Simulation summary

Experimentally, MnUO4 (Imma) has a volume of 13.06 Å³/atom (diffraction). r²SCAN gives orthorhombic manganese uranate (MnUO₄) (No. 65) a volume of 13 Å³/atom.

r²SCAN gives LiAmF4 (I41/a) a mean Bader basin volume (Li) of 3.1 Å³, a mean Bader basin volume (Am) of 16.7 Å³ and a mean Bader basin volume (F) of 14.6 Å³.

HLE17 predicts that monoclinic C₂H₆Hg (No. 14) (at 1.5 GPa) has a hole mass (harmonic mean over directions) of 2.119 m_e.

r²SCAN gives tetragonal neodymium copper antimonide NdCuSb₂ (No. 129) a nearest neighbours (Cu–Sb) of 2.65 Å, a nearest neighbours (Sb–Sb) of 3.05 Å and a nearest neighbours (Nd–Sb) of 3.24 Å.

r²SCAN gives monoclinic thallium magnesium neptunium oxide Tl₂MgNp₃O₁₂ (No. 12) an energy above hull of 65 meV/atom, a cohesive energy of 5.42 eV/atom, a density of 7.02 g/cm³ and a formation energy with spin-orbit coupling of -2.507 eV/atom.

r²SCAN gives orthorhombic calcium iridium germanide CaIrGe₂ (No. 71) a states at Fermi level with spin-orbit coupling of 0.52 per eV per atom.

PBEsol predicts that monoclinic In₄Al₂NSb₂As₃ (No. 6) has a shear modulus (Hill average) of 25.79 GPa, a Young's modulus (Hill average) of 67.52 GPa, a highest zone-centre vibration of the computed cell of 485.3 cm⁻¹, an energy of mixing from In4Al2NSb5 and In4Al2NAs5 in the Pm structure of 16.70 meV/atom, a Poisson's ratio (Hill average) of 0.309 and a Vickers hardness (empirical estimate) of 3.894 GPa.

LDA gives SnSi11 (Pm) a theoretical gap between filled and empty levels of 0.196 eV and a theoretical widest gap near the Fermi level of 0.258 eV.

HSE06 predicts that cubic intermetallic MgZrNi₂ (No. 225) (+1.5% shear strain between [001] and [110]) has a lowest optical phonon at the zone centre (negative if imaginary) of 99.98 cm⁻¹.

r²SCAN predicts that orthorhombic platinum antimonide Pt₂Sb (No. 36) has a colour CIELAB (L*) of 85, a colour CIELAB (a*) of -1, a colour CIELAB (b*) of 2 and a colour CIELAB (C*) of 2.

r²SCAN predicts that the (001) surface of Sc3MnC3 (Cmcm) (11.7 Å film) has a density of states within about 0.2 eV of the Fermi level of 0.528 states/eV per atom.

r²SCAN predicts that orthorhombic intermetallic CoNi₂Ir (No. 25) has an interband ε2 (0.5 eV) of 82, an interband ε2 (0.75 eV) of 53, an interband ε2 (1 eV) of 51, an interband ε2 (1.25 eV) of 48, an interband ε2 (1.5 eV) of 48 and an interband ε2 (2 eV) of 37.

r²SCAN predicts that rhombohedral K₂ZnGeF₆ (No. 148) has an energy above hull of 151 meV/atom, a cohesive energy of 3.85 eV/atom and a density of 3.69 g/cm³.

SCAN predicts that tetragonal hafnium palladium germanide HfPdGe₂ (No. 123) has a density of states within about 0.2 eV of the Fermi level of 0.498 states/eV per atom and a mean Fermi velocity of 6.106 10⁵ m/s.

PBEsol gives monoclinic ordered Sc₀.₅In₀.₂₅Al₀.₂₅N (No. 12) a static permittivity of 42.

r²SCAN gives orthorhombic intermetallic Ca₂Ag₃Zn (No. 69) an interband ε2 (0.5 eV) of 33, an interband ε2 (0.75 eV) of 11, an interband ε2 (1 eV) of 13, an interband ε2 (1.25 eV) of 23, an interband ε2 (1.5 eV) of 16 and an interband ε2 (2 eV) of 8.3.

r²SCAN predicts that HfFeRuSi (F-43m) has a shear modulus of 121 GPa, a Young's modulus of 309 GPa, a Poisson ratio of 0.28, a density of 11.1 g/cm³, a hydrostatic bulk modulus of 235 GPa and a universal anisotropy index of 0.08.

r²SCAN gives a configurationally random alloy of Al₀.₅Y₀.₅B₂ (No. 191) (remark: The cell didn't keep the structure that is given, since its atoms moved up to 0.9 Å from their sites, so its values are those of a distorted form) a mixing energy of 57.1 meV/atom, an interaction parameter of 0.685 eV per shared site, a density of 4.05 g/cm³ and a volume above Vegard's law of 6.7 %.

r²SCAN predicts that trigonal FrCm(SeO₄)₂ (No. 147) has an electrons per atom (filled shells, Cm 6d) of 1.1, a band centre from the valence band top (filled shells, Cm 6d) of -3.78 eV, an electrons per atom (filled shells, Cm 5f) of 7.1, a band centre from the valence band top (filled shells, Cm 5f) of -0.59 eV, an electrons per atom (filled shells, Se 4p) of 1.4 and a band centre from the valence band top (filled shells, Se 4p) of -5.75 eV.

r²SCAN+rVV10 predicts that triclinic C₂₂H₂₆Cl₂N₆Pd (No. 2) has a mean Bader charge (N) of -0.57 e, a mean Bader charge (H) of 0.06 e, a mean Bader charge (Pd) of 0.58 e, a mean Bader charge (C) of 0.11 e and a mean Bader charge (Cl) of -0.58 e.

r²SCAN+rVV10 with HSE06 band edges gives Mg₂Ge(111) with a SrZn₂P₂(0001) overlayer a valence offset (film less substrate) of -0.50 eV and a conduction offset (film less substrate) of 0.52 eV.

optB88-vdW predicts that LiSn2I5 (C2) has a volume of 41 Å³/atom.

r²SCAN+U shifted to the HSE06 gap gives triclinic lithium silver uranium bromide Li₂AgUBr₈ (No. 2) a theoretical onset above band gap of 0.03 eV, an onset of direct absorption at 10 per μm of 1.96 eV and an efficiency of an ideal solar cell 0.5 μm thick by direct absorption of 20.5 %.

r²SCAN with HSE06 band edges gives a lithium-for-zinc substitution in monoclinic ZnP₂S₆ (No. 15) (remark: further charges may be stable) a transition level above valence band (0/-1) of 0.66 eV and a transition level below conduction band (0/-1) of 2.38 eV.

As measured, unstrained Co (P63/mmc) has a volume of 11.08 Å³/atom (diffraction). PBEsol gives hcp Co (P63/mmc) (-2% uniaxial strain along [1-100]) a volume of 10 Å³/atom.

r²SCAN+U gives rhombohedral nickel platinum fluoride NiPtF₆(01-12) (No. 148) (terminated by half a plane of F over 2 F and NiPt) a moment within spheres of topmost atoms (Ni) of 1.72 μB.

HSE06 predicts that orthorhombic strontium cobalt fluoride SrCoF₄ (No. 63) has a largest spin moment on one atom of 2.785 μB.

r²SCAN+rVV10 with HSE06 band edges gives tetragonal GeO₂(110) with a KTaO₃(110) overlayer a valence offset (film less substrate) of 0.16 eV and a conduction offset (film less substrate) of -0.16 eV.

r²SCAN+rVV10 predicts that rhombohedral calcium cadmium zinc telluride CaCd₂Zn₂Te₅ (No. 160) (+1.5% uniaxial strain along [0001]) has an energy relative to the unstrained cell of 1.418 meV/atom and a uniaxial stress, positive in tension of 0.913 GPa.

r²SCAN predicts that trigonal Sc₅S₄Cl₂ (No. 164) has a bulk modulus of 38 GPa.

r²SCAN+rVV10 gives rhombohedral chromium tin sulfide CrSnS₃ (No. 148) an energy above hull of 65 meV/atom, a cohesive energy of 4.01 eV/atom, a density of 4.23 g/cm³ and a formation energy with spin-orbit coupling of -0.722 eV/atom.

r²SCAN gives tetragonal thorium tetraboride (ThB₄) (No. 127) an elastic constant (C11) of 475 GPa, an elastic constant (C12) of 69.5 GPa, an elastic constant (C13) of 65.2 GPa, an elastic constant (C33) of 487 GPa, an elastic constant (C44) of 171 GPa and an elastic constant (C66) of 184 GPa.